DFT results

monoclinic ZrO2 (space group P21/c), Bi on Zr's site by hybrid DFT (HSE06) (remark: further charges may be stable) => (+1/−1) CTL above the VBM 1.90 eV, (+1/−1) CTL below the CBM 3.36 eV
SrZr4(AsO4)6 (space group R-3), Nb on Zr's site, site 6c at 0 0 0.36 by DD-RSH-CAM => (+1/0) CTL above the VBM 5.54 eV, (+1/0) CTL below the CBM 3.44 eV, (0/−1) CTL above the VBM 6.50 eV, (0/−1) CTL below the CBM 2.48 eV, (−1/−3) CTL above the VBM 7.05 eV, (−1/−3) CTL below the CBM 1.93 eV
LaInS3 (space group P21/m, #11) by r2SCAN+rVV10 => E_hull 105 meV atom⁻¹, energy of cohesion 4.78 eV atom⁻¹, calculated density 4.42 g/cm3; vs experiment: LaInS3 (orthorhombic, Pbam): density = 4.71 g/cm³ (X-ray density)
theta-copper dialuminide (space group I4/mcm, #140) by MS2 => unit cell dimension a 6.019 Å, c lattice constant 4.788 Å; vs experiment: a = 6.06, c = 4.87 Å (θ)
Ta3V2B6 (space group Cmmm, #65) by DFT (r2SCAN) => volume 10 Å³/atom
Nb3Ga2 (space group P4/mbm) by DFT (r2SCAN) => DOS at the Fermi level 0.37 per eV per atom
kesterite-type Ag2ZnGeS4 by r2SCAN with the gap of HSE06, with independent particles => highest principal refractive index n_max (1550 nm) 2.51
UNpO4 (space group R-3m, #166) by r2SCAN+U shifted to the HSE06 gap => long-wavelength limit of the optical refractive index n∞ 2.41, high-frequency dielectric constant 5.81, refractive index at a wavelength of 589 nm 3.09, birefringence in the long-wavelength limit 0.099, Δn(589 nm) 0.815, direct-transition absorption onset at α = 1 × 10⁴ cm⁻¹ 1.89 eV
Hf3Fe2Ga6 (space group Pmmn, #59) by DFT (r2SCAN) => average Hf Bader charge 1.38 e, average Fe Bader charge -0.16 e, average Ga Bader charge -0.64 e
NaAmO2(CO3) (space group P63/mmc, #194) by DFT (r2SCAN) => NN C–O separation 1.29 Å, NN Am–O separation 1.80 Å, NN Na–O separation 2.82 Å
Sr3RhIn3Sn2 (space group P-62m) by DFT (r2SCAN) => Rh 4d PDOS per atom integrated over occupied states 8.6, centre of gravity of the occupied Rh 4d states with respect to the Fermi energy -1.64 eV, In 5s PDOS per atom integrated over occupied states 1.2, centre of gravity of the occupied In 5s states with respect to the Fermi energy -5.51 eV, In 5p PDOS per atom integrated over occupied states 2.3, centre of gravity of the occupied In 5p states with respect to the Fermi energy -2.56 eV
InSnAsSe (space group P3m1) by r2SCAN+rVV10 and r2SCAN => highest electromechanical coupling k² in the thickness-shear mode 0.7 %, highest e31,f under substrate clamping 0.23 C/m², largest energy harvesting figure of merit e31,f²/ε 0.49 GPa
Ir2GeSb (space group Pmc21, #26) by DFT (r2SCAN) => average interband ε₂ between 800 and 2500 nm 9.9
BaGe7P12 (space group R-3, #148), positive charge carriers (holes) by r2SCAN+SOC (remark: The undoped crystal's own electrons and holes change the coefficient by 10 μV/K or more up to 10¹⁸ per cm³ at 900 K, and the second set's often at heavier doping and lower temperature too. Those values hang on the gap, and on giving electrons and holes the same relaxation time. r2SCAN usually makes a gap too narrow. HSE06 gives these bands a gap of 1.62 eV) => Seebeck coefficient S at room temperature and doping concentration 1e+18 cm⁻³ 511 uV/K, Seebeck coefficient S at room temperature and doping concentration 1e+19 cm⁻³ 316 uV/K, Seebeck coefficient S at room temperature and doping concentration 1e+20 cm⁻³ 144 uV/K, Seebeck coefficient S at room temperature and doping concentration 1e+21 cm⁻³ 63 uV/K
NiMnF4 (space group I41md) by hybrid DFT (HSE06) => average altermagnetic spin splitting (HSE06) 0.053 eV
UPdIn (space group P-62m, #189) by DFT (r2SCAN) => EFG Vzz (In) 5.77 ×10²¹ V/m², η of the EFG at In 0.25, modulus of the indium nuclear quadrupole coupling e²Qq/h 108 MHz, highest pure quadrupole resonance frequency of indium 17.9 MHz
Y6CrBi2 (space group P-62m) by r2SCAN+rVV10 => volume 29 Å³/atom
Sr2PtH6 (space group Cmce, #64) by DFT (r2SCAN) => E_hull 0.0 meV atom⁻¹, energy of cohesion 3.26 eV atom⁻¹, calculated density 5.75 g/cm3, heat of formation with spin-orbit effects included -0.666 eV atom⁻¹
LiSb3O4I2 (space group Amm2, #38) by DFT (r2SCAN) => electron effective mass along b 0.44 m₀, electron effective mass along [100] 0.50 m₀, electron mass parallel to the c-axis 0.72 m₀
SrZnSn2 (space group Cmcm, #63) by DFT (r2SCAN) => calculated density 5.911 g/cm3, mean nearest-neighbour distance 2.891 Å, unit cell dimension a 4.816 Å, b-axis length 19.22 Å, c lattice constant 4.741 Å, average of the 5 shortest interatomic distances from the Zn site 2.747 Å
4H hexagonal silver by EAM (force field) => volume 17 Å³/atom; vs experiment: volume = 18.04 Å³/atom (diffraction)
CH3N3O2Se (space group P-1, #2), pressurized to 8 GPa by HSE06+BSE => EB of the lowest-lying direct exciton 2.429 eV, spectral position of the lowest-energy bright exciton 3.687 eV
NaAgInBr6 (space group P312) by hybrid DFT (HSE06) => calculated energy gap for one spin direction 3.16 eV
ZnSn(BO3)2 (space group R-3, #148), at 600 kelvin by DFT (r2SCAN) => phonon frequency at which cumulative κ_lat reaches 50% of the total 93 1/cm, phonon frequency at which cumulative κ_lat reaches 90% of the total 288 1/cm